{"compound": "cubic magnesium monosulfide", "space_group": "F-43m", "system": "praseodymium substitutional on magnesium", "method": "r2SCAN with HSE06 band edges", "remark": "further charges may be stable; 4f levels left out", "transition level above valence band (+1/0) [eV]": 3.58, "transition level below conduction band (+1/0) [eV]": 0.94}
{"compound": "triclinic C8H8N2O3", "space_group": "P-1", "method": "r2SCAN+rVV10", "electron mass (at 26° from [1−10]) [m_e]": 3.8, "electron mass (at 12° from [110]) [m_e]": 7.5, "electron mass (at 7° from the normal to the ab plane) [m_e]": 27}
{"compound": "orthorhombic Ti3MoSi4", "space_group": "Pmmm", "method": "HSE06 hybrid DFT", "theoretical band gap [eV]": 0.0}
{"compound": "triclinic C8H9BF5NS", "space_group": "P-1", "method": "r2SCAN+rVV10 shifted to the HSE06 gap", "onset of direct absorption at 1 per μm [eV]": 5.13, "theoretical onset above band gap [eV]": 0.37, "onset of direct absorption at 10 per μm [eV]": 5.47, "direct absorption at 589 nm [per μm]": 0.00, "efficiency of an ideal solar cell 0.5 μm thick by direct absorption [%]": 0.0}
{"compound": "hexagonal PbTaSe2", "space_group": "P-6m2", "method": "r2SCAN meta-GGA", "volume [Å³/atom]": 25, "lab value": "volume 23.96 Å³/atom (diffraction)"}
{"compound": "Zn2CrV3O8", "space_group": "R-3", "method": "r2SCAN+U", "electron mass (in the ab plane) [m_e]": 8.3, "electron mass (along c) [m_e]": 7.2}
{"compound": "tetragonal Ac3O4I", "space_group": "P4/mmm", "method": "r2SCAN meta-GGA", "electrons per atom (filled shells, Ac 6d)": 1.2, "band centre from the valence band top (filled shells, Ac 6d) [eV]": -1.65, "electrons per atom (filled shells, Ac 5f)": 0.4, "band centre from the valence band top (filled shells, Ac 5f) [eV]": -1.07, "electrons per atom (filled shells, O 2p)": 4.7, "band centre from the valence band top (filled shells, O 2p) [eV]": -1.05}
{"compound": "orthorhombic praseodymium scandium oxide", "method": "HSE06 hybrid DFT", "remark": "4f levels left out", "theoretical band gap [eV]": 6.1, "lab value": "band gap 4.74 eV"}
{"compound": "tetragonal BaSr2AlO4F", "space_group": "I4/mcm", "system": "vacancy on the oxygen sublattice", "method": "r2SCAN with HSE06 band edges", "transition level above valence band (+2/+1) [eV]": 2.39, "transition level below conduction band (+2/+1) [eV]": 3.72, "transition level above valence band (+1/0) [eV]": 3.35, "transition level below conduction band (+1/0) [eV]": 2.77, "transition level above valence band (0/-1) [eV]": 5.93, "transition level below conduction band (0/-1) [eV]": 0.19}
{"compound": "monoclinic Pb4O2SBr2", "space_group": "C2/m", "system": "(010) slab, 8.1 Å thick", "method": "r2SCAN meta-GGA", "theoretical band gap [eV]": 2.4}
{"compound": "cubic Laves phase lanthanum dialuminide", "system": "germanium substitutional on aluminum, site fraction 1/16", "method": "DFT (PBEsol)", "substitution energy [eV]": -0.3}
{"compound": "CuZn2InSe4", "space_group": "I-42m", "system": "self-trapped electron", "method": "r2SCAN meta-GGA", "remark": "no self-trapped carrier was found", "trapping energy [eV]": 0.00}
{"compound": "hexagonal Cu3Ga", "space_group": "P6_3/mmc", "method": "r2SCAN+rVV10", "formation energy [eV/atom]": -0.1}
{"compound": "triclinic C14H12O8S4", "space_group": "P-1", "system": "(001) in-plane biaxial strain of +1%", "method": "HSE06+D3", "theoretical smallest direct gap [eV]": 1.780}
{"compound": "hexagonal V4AuGeN2", "space_group": "P-6m2", "method": "r2SCAN meta-GGA", "plasma frequency [eV]": 2.84, "rms Fermi velocity [×10⁵ m/s]": 2.86, "resistivity times mean free path [×10⁻¹⁶ Ω m²]": 19.2, "lowest plasma frequency [eV]": 1.88, "highest plasma frequency [eV]": 3.21, "resistivity times mean free path along best axis [×10⁻¹⁶ Ω m²]": 15.7}
{"compound": "trigonal K2BeC6H3", "space_group": "P-3c1", "method": "r2SCAN+rVV10", "density [g/cm³]": 1.77, "energy above competing phases [meV/atom]": 158, "cohesive energy [eV/atom]": 4.96, "states at Fermi level [per eV per atom]": 0.22}